DFT results

Crystal	Space group	System	measured	Functional	Volume per atom [Å^3/atom]
trigonal Al1 In3 N4	No. 156	-	-	GFN1-xTB (tight binding)	16.1
γ-TiCu	P4/nmm	at 6 GPa	TiCu (P4/nmm) at ambient pressure: volume = 14.22 Å³/atom (diffraction)	MACE-MPA-0 (machine-learned potential)	13.9
c-boron arsenide	-	-	volume = 13.63 Å³/atom (diffraction)	DFT (r2SCAN)	13.7
K2PtCl6-type potassium hexahydridosilicate	-	-	-	DFT (r2SCAN)	13.0
tetragonal Al1 As3 Ga2	No. 119	-	-	DFT (PBEsol)	22.8
B11 TiAg	No. 129	-	TiAg (P4/mmm): volume = 17.17 Å³/atom (diffraction)	PET-OMAD-S (machine-learned potential)	16.5
rhombohedral Nb2 Pt3 Sn3	No. 160	-	-	DFT (r2SCAN)	20.6
cadmium telluride	-	-	volume = 34.01 Å³/atom (diffraction)	DFT (PBEsol)	33.9
B2 AlPt	-	-	-	revPBE	14.9
orthorhombic lead selenide	No. 63	-	PbSe (Fm-3m): volume = 28.71 Å³/atom (diffraction)	r²SCAN+rVV10	28.4
tetragonal Ga8 La1 Pd2 Ru6	No. 139	-	-	DFT (r2SCAN)	15.3
LuGeSe3	R-3	-	-	r²SCAN+rVV10	26.3
AgFe3Se5	C2221	-	-	DFT (r2SCAN)	24.3
CsSc(CO3)2	R-3m	-	-	DFT (r2SCAN)	14.6
hexagonal titanium disulfide	No. 186	-	TiS2 (C2/m): volume = 39.12 Å³/atom (diffraction)	r²SCAN+D4	19.9
rhombohedral lanthanum oxyfluoride	-	-	volume = 15.96 Å³/atom (diffraction)	optB86b-vdW	16.7
rhombohedral Al1 B1 N2	No. 160	-	-	DFT (PBE)	8.4
tetragonal In4 Ti3	No. 127	-	-	DFT (PBEsol)	20.3
cubic NaO4Cl	-	-	volume = 15.88 Å³/atom (diffraction)	DFT (PBE)	17.1
hexagonal C3 Si2 Ti1	No. 186	-	-	TPSS	11.3
hexagonal scandium oxychloride	No. 187	-	-	r²SCAN+rVV10	17.7
indium phosphide	-	-	volume = 25.03 Å³/atom (diffraction)	PET-OMAD-S+D3(BJ) (machine-learned potential)	24.7
rock-salt CaO	Fm-3m	at 8 GPa	CaO (Fm-3m) at ambient pressure: volume = 13.92 Å³/atom (300 K, diffraction)	DFT-LDA	12.4
monoclinic As3 Ge2 In1 Te1	No. 8	-	-	r²SCAN+rVV10	26.5